1. Fm-3m titanium carbide (100)/Fm-3m cobalt(II) oxide (100) junction: r2SCAN+rVV10 closest atomic contact across the interface 2.05 Å, interface dipole barrier 0.90 eV
2. FrVOCl4 (space group C2): r2SCAN+U+rVV10 V/N 27.3 A^3/atom
3. Cu6Zn2Ga (space group C2/m): r²SCAN second-order elastic constant C44 69.5 GPa, second-order elastic constant C55 35.3 GPa, second-order elastic constant C66 78.7 GPa, second-order elastic constant C15 41.2 GPa, second-order elastic constant C25 -5.7 GPa, second-order elastic constant C35 -31.9 GPa
4. Eu2H3I (space group P-3m1): r2SCAN shifted to the HSE06 gap RI (long-wavelength limit) 2.41, ε_∞ 5.79, real part of the complex refractive index at 589 nm 2.78, long-wavelength birefringence 0.112, double refraction for 589 nm light 0.108, direct absorption onset at α = 1 μm⁻¹ 1.76 eV
5. CsLaSSe (space group R3m): RPA@r2SCAN enthalpy of formation -2.10 eV per atom
6. rock-salt holmium monobismuthide, conduction-band electrons: r2SCAN with spin–orbit coupling (remark: The undoped crystal's own electrons and holes change the coefficient by 10 μV/K or more up to 10²¹ per cm³ at 300 K, up to 10²¹ at 600 K and up to 10²¹ at 900 K, and the second set's often at heavier doping and lower temperature too. Those values hang on the overlap, and on giving electrons and holes the same relaxation time. r2SCAN can close a real gap. In the DFT code and without spin-orbit coupling, HSE06 gives these bands no gap) absolute Seebeck coefficient S(T = 900 K) at doping level N = 1e+18 cm⁻³ -17 μV/K, absolute Seebeck coefficient S(T = 900 K) at doping level N = 1e+19 cm⁻³ -18 μV/K, absolute Seebeck coefficient S(T = 900 K) at doping level N = 1e+20 cm⁻³ -18 μV/K, absolute Seebeck coefficient S(T = 900 K) at doping level N = 1e+21 cm⁻³ -24 μV/K
7. chalcopyrite silver aluminum diselenide (space group I-42d), zinc-on-aluminum substitution: the study of a defect in DD-RSH-CAM (in r2SCAN's lattice) donor level below the CBM (DD-RSH-CAM) 2.44 eV, defect acceptor level above the VBM (DD-RSH-CAM) 0.57 eV, min(E_T − E_V, E_C − E_T) for the deepest defect level in DD-RSH-CAM 0.57 eV
8. YRh2Sn (space group P4/mmm): r²SCAN Y 4d orbital occupancy per atom 2.1, mean energy of the filled yttrium 4d states measured from the Fermi level -3.41 eV, Rh 4d orbital occupancy per atom 8.4, mean energy of the filled rhodium 4d states measured from the Fermi level -2.83 eV, Sn 5s orbital occupancy per atom 1.3, mean energy of the filled tin 5s states measured from the Fermi level -8.51 eV
9. Mg3W2Mo3N10(112) slab (space group Cmcm): r²SCAN specific surface energy 1.38 J/m^2
10. Mg2Te3O8(100) slab (space group C2/c), a half layer of O termination above a half layer of Te, a half layer of O and O: r²SCAN Δz of surface O (positive away from the slab center) -0.57 Å
11. Ag2GaBS4 (space group I-4): PBEsol+D3 V/N 18.1 A^3/atom
12. SrVSeO6 (space group P-31c): r²SCAN nearest-neighbour bond length d(Se–O) 1.81 Å, nearest-neighbour bond length d(V–O) 1.91 Å, nearest-neighbour bond length d(Sr–O) 2.54 Å
13. ReAu3AlSi (space group P21/m): r²SCAN incompressibility 171 GPa
14. Mg2SeS (space group P-4m2): r²SCAN average frequency weighted by the Mg partial VDOS 254 cm^-1, average frequency weighted by the Se partial VDOS 138 cm^-1, average frequency weighted by the S partial VDOS 232 cm^-1
15. BaZrO3 (space group I4/mcm): r²SCAN bulk/shear modulus ratio 1.63, speed of longitudinal sound waves 6.85 km/s, transverse wave speed c_T 3.98 km/s, mean sound velocity v_m 4.41 km/s, Θ_D 534 K, minimum lattice thermal conductivity 1.4 W/m·K; vs lab value: BaZrO3 (Pm-3m): Debye temperature 544 K (from elastic constants, ultrasonic pulse echo)
16. Sr2Pd6Sn (space group C2/m): r²SCAN incompressibility 97 GPa
17. Pb8Se3Te5 (space group P-4m2), neutral interstitial tellurium, relative to the pure elements, supercell of 32 atoms: r²SCAN E_form 1.71 eV
18. Ti4CrIr3 (space group P4/mmm): r²SCAN volume magnetization μ_0M 0.018 T, DOS spin polarization at E_F -21 %
19. wurtzite-stannite Ag2HgSnSe4: r2SCAN+rVV10 incompressibility 45 GPa
20. Zr3Al4C6 (space group R-3m): r2SCAN with spin–orbit coupling (remark: The undoped crystal's own electrons and holes change the coefficient by 10 μV/K or more up to 10²¹ per cm³ at 300 K, up to 10²¹ at 600 K and up to 10²¹ at 900 K, and the second set's often at heavier doping and lower temperature too. Those values hang on the overlap, and on giving electrons and holes the same relaxation time. r2SCAN can close a real gap. HSE06 gives these bands no gap) thermopower S (undoped, T = 300 K) 2 μV/K, thermopower S (undoped, T = 900 K) 4 μV/K
21. Au2GaAl (space group R3m): r²SCAN Au 5d partial density of states at the Fermi level per eV per Au atom 0.073, Ga 4s partial density of states at the Fermi level per eV per Ga atom 0.11, Ga 4p partial density of states at the Fermi level per eV per Ga atom 0.39, Al 3p partial density of states at the Fermi level per eV per Al atom 0.28
22. Bi4GeTe7 (space group P-3m1): r2SCAN+rVV10 incompressibility 32 GPa
23. Te2O5 (space group P21), C on O's site, site 2a at 0.03 0.65 0.1, in equilibrium with the phases into which the crystal would decompose: r2SCAN with HSE06 band edges (remark: further charges may be stable) formation energy for E_F in the middle of the band gap 5.97 eV
24. Cm InGa3N4(010) [wurtzite (11-20)]/R-3 La4Ti3O12(10-14) junction: r2SCAN+rVV10 separation work 1.69 J/m^2, closest atomic contact across the interface 1.91 Å, interface dipole barrier 1.49 eV